{"compound": "Ta3Co3N", "space_group": "Fd-3m", "method": "DFT (r2SCAN)", "magnetisation [T]": 0.61, "spin polarisation at Fermi level [%]": 3}
{"compound": "NiPt", "space_group": "Pmma", "method": "DFT (r2SCAN)", "magnetisation [T]": 0.60, "spin polarisation at Fermi level [%]": -65, "measured": "Ni0.5Pt0.5 (alloy, Fm-3m): saturation moment per atom = 0.22 μB (average moment per atom)"}
{"compound": "rhombohedral Mn4MgO8", "space_group": "R-3m", "method": "r²SCAN+U", "magnetisation [T]": 0.31}
{"compound": "tetragonal Co2YbGe2", "space_group": "I4/mmm", "method": "DFT (r2SCAN)", "magnetisation [T]": 0.009, "spin polarisation at Fermi level [%]": -14}